DFT results

Compound	Symmetry	experiment	Method	Result
intermetallic Pt4CuAgGa2	Cmmm, No. 65	-	DFT-r2SCAN	electronic DOS in a window of about ±0.4 eV centered on the Fermi energy 0.247 states/eV per atom; formation energy referenced to the I4/mmm phases of Pt2CuGa and Pt2AgGa 11.81 meV atom⁻¹
BaInSiH	P3m1, No. 156	-	DFT-HSE06	calculated Eg^dir 1.40 eV; calculated band gap in the presence of spin-orbit coupling 0.91 eV
Mg2Rh5Ge	Pbam	-	DFT-r2SCAN	plasma energy ħω_p 2.75 eV; r.m.s. Fermi speed 2.41 ×10⁵ m/s; λ × ρ0 17.2 ×10⁻¹⁶ Ω m²; lowest plasma frequency ωp 2.68 eV; ωp,max 2.82 eV; resistivity–mean free path product along the best axis 16.3 ×10⁻¹⁶ Ω m²
intermetallic Cr2Rh8Zn	C2/m, No. 12	-	DFT-r2SCAN	Cr 3d PDOS at EF (states/eV/Cr atom) 0.87; Rh 4d PDOS at EF (states/eV/Rh atom) 0.96; Zn 3d PDOS at EF (states/eV/Zn atom) 0.026
gallium selenide (Ga2Se3)	I41md, No. 109	Ga2Se3 (Cc): volume 24.56 Å³/atom (diffraction)	PBEsol+D3(BJ)	cell volume per atom 26.1 Å³ per atom
Nb6RhSn	Pm-3	-	DFT-r2SCAN	single-crystal elastic constant C11 314 GPa; single-crystal elastic constant C12 124 GPa; single-crystal elastic constant C44 61.1 GPa
intermetallic Ca4Au5Ga3	Cm, No. 8	-	DFT-r2SCAN	Au 5d PDOS per atom integrated over occupied states 9.7; Au 5d-band center vs. EF (occupied states) -4.76 eV; Ga 4s PDOS per atom integrated over occupied states 1.5; Ga 4s-band center vs. EF (occupied states) -6.33 eV; Ga 4p PDOS per atom integrated over occupied states 2.9; Ga 4p-band center vs. EF (occupied states) -2.49 eV
C2H10Cl2N2	P21/c	-	r2SCAN+rVV10 shifted to the HSE06 gap	direct absorption edge (α = 1 μm⁻¹) 7.12 eV; calculated absorption edge offset above Eg 0.29 eV; direct absorption edge (α = 10 μm⁻¹) 7.33 eV; α at 589 nm (direct transitions only) 0.00 per μm; ideal solar cell efficiency for a 0.5 μm thick absorber with direct absorption only 0.0 %